Sr2Eu(PO4)2 [R-3m]; r2SCAN meta-GGA; conduction-band effective mass 0.48 mₑ
orthorhombic RuB2(110) deposited on L-Mg2NF(001), coincidence cell 3; r2SCAN+rVV10; shortest interfacial contact distance 1.44 Å; interfacial dipole shift 2.77 eV
YPtAg2 [I4/mmm]; r2SCAN meta-GGA; unscreened free-electron (Drude) plasma energy 4.80 eV; minimum Drude plasma frequency over polarization directions 4.43 eV; energy of the lowest-lying plasmon 9.34 eV; solar energy absorption of an opaque layer 49 %; T_lum (film thickness 10 nm) 25 %; width of the photon-energy range with hyperbolic dispersion 0.00 eV
V2CrGe6 [C222]; r2SCAN meta-GGA; volume per atom 14.5 Å^3/atom
Ba3LaYS6 [R-3c], at 600 K; r2SCAN+rVV10; κ_L along a 0.79 W/(m K); lattice thermal conductivity along [010] 0.79 W/(m K); lattice thermal conductivity κ_l in the c direction 1.3 W/(m K)
stannite copper zinc germanium selenide [I-42m]; HSE06 hybrid DFT; volume per atom 22.1 Å^3/atom; vs measured: volume = 21.73 Å³/atom (diffraction)
RuCoAl [F-43m], Al_Ru^{×} defect, 24-atom cell, from the pure elements; HSE06 hybrid DFT (remark: doubtful: it includes the strain energy of another functional's geometry); E_f 0.89 eV
beta-beryllium oxide; DD-RSH-CAM; theoretical bandgap difference (lowest direct − fundamental, DD-RSH-CAM) 0.04 eV
ordered ScTe0.5S0.5 [R3m]; r2SCAN meta-GGA; number of electrons in occupied 3p states per S atom 4.7; centre of gravity of the occupied S 3p states with respect to the Fermi energy -5.83 eV
TiZn [P4/mmm]; r2SCAN meta-GGA; avg. spin mag. moment per Ti (own + induced) 0.95 Bohr magnetons
Li2O [Fm-3m], +1% uniaxial strain along [001], other dimensions held; HSE06+BSE; binding energy E_b of the lowest-energy direct exciton 0.958 eV; optical gap (lowest bright exciton) 6.027 eV; real part of the complex refractive index at 589 nm with excitonic effects 1.831; vs measured: unstrained Li2O (Fm-3m): refractive index = 1.644 (at 589 nm, handbook value)
Ir7Si [Fm-3m]; r2SCAN meta-GGA; electronic DOS at the Fermi energy 0.54 per eV per atom
Cu12GeV4Te16 [I-43m]; r2SCAN meta-GGA; theoretical density 6.01 g cm⁻³; energy above the lowest-energy combination of other phases 82 meV atom⁻¹; cohesive energy 3.41 eV/atom
Co2NbSi3 [P-4m2]; DFT (PBEsol); frequency of the lowest Γ-point optical mode (negative values denote imaginary frequencies) 186.2 cm-1
Ca3MgMnO6 [R-3c], at 300 K; r2SCAN+U; lattice thermal conductivity κ_L 7.2 W/(m K); κ_lat without phonon-isotope scattering 7.3 W/(m K); lattice thermal conductivity κ_L for 100 nm grains 5.5 W/(m K); lattice thermal diffusivity α_L 2.6 mm²/s; volumetric heat capacity at constant volume 2.82 MJ/(m³ K); heat-capacity-weighted anharmonic linewidth (% of frequency) 1.7
BSF [P21/m], at 300 K; r2SCAN+rVV10; percentage ratio of third-order to harmonic forces under classical thermal sampling 15; % of heat-carrying phonon scattering from 4ph processes 22; percentage of lattice thermal conductivity from wave-like tunnelling 2
crystalline AlTi/ZrO2, interfacial oxygen 4.5 nm⁻²; r2SCAN with HSE06 band edges (remark: a learned potential made the glass; doubtful); hole injection barrier 4.024 eV
tetragonal CuGaS2(110) deposited on tetragonal ZnGeP2(110); r2SCAN+rVV10; work of separation per unit interface area 1.69 J/m2; shortest interfacial contact distance 2.23 Å; potential step due to the interface dipole 0.01 eV
BaHfIr [P4/nmm]; r2SCAN meta-GGA; width of the photon-energy range with hyperbolic dispersion 0.00 eV; average interband ε₂ between 800 and 2500 nm 18
LiTl2PuF6 [Pmmn]; r2SCAN+U; distance to the convex hull 83 meV atom⁻¹; theoretical density 7.25 g cm⁻³
AgPuCl6 [R-3]; r2SCAN+rVV10; Pu-site μ_spin magnitude (incl. SOC) 3.09 Bohr magnetons; net μ_spin (SOC) 2.86 μB per formula unit
C8H8O4Zn [P-1]; r2SCAN+rVV10; electron mass 7° off the [110] direction 1.1 mₑ; electron mass 24° off the [1−10] direction 1.5 mₑ; effective electron mass at 2° to the ab-plane normal 5.7 mₑ
Na4Pt3TiO8 [C2/m], Pt vacancy, site 4e at 0.25 0.25 0; r2SCAN with HSE06 band edges (remark: further charges may be stable); unpaired-electron count n_unp at a net charge of -1 1; unpaired-electron count n_unp at a net charge of -2 0.00
NbPd5P [P4/mmm]; r2SCAN meta-GGA; first-neighbor distance r(Pd–P) 2.45 Å; first-neighbor distance r(Nb–Pd) 2.79 Å
yttrium monotelluride (YTe) [P63/mmc]; r2SCAN+rVV10; total magnetic moment per atom 0.00 μB per atom
Ca3Sn [Pnma]; the RPA on formation and cohesion (on r2SCAN's orbitals) (remark: from white Sn); formation energy in the random phase approximation -0.48 eV/atom
Y6MoO12 [R-3], C_O defect, site 18f at 0.03 0.22 0.4; r2SCAN with HSE06 band edges (remark: further charges may be stable); (4+/3+) thermodynamic transition level above the valence band edge 2.38 eV; (4+/3+) thermodynamic transition level below the conduction band edge 1.27 eV
MgHgF6 [R-3]; r2SCAN meta-GGA; distance to the convex hull 103 meV atom⁻¹; cohesive energy 2.93 eV/atom; theoretical density 5.39 g cm⁻³; heat of formation with spin-orbit effects included -2.016 eV/atom
NbAgCu4 [F-43m]; HSE06 hybrid DFT; volume per atom 13.6 Å^3/atom
YCu2Al4 [Pnma]; r2SCAN meta-GGA; average Y Bader charge 1.49 e; average Cu Bader charge -2.54 e; average Al Bader charge 0.90 e
TaWB3 [Cmcm]; r2SCAN meta-GGA; real part of the dielectric function at 633 nm -15; imaginary part of the dielectric function at 633 nm 30
Sc2HfO5 [Cmcm]; r2SCAN meta-GGA; volume per atom 13.4 Å^3/atom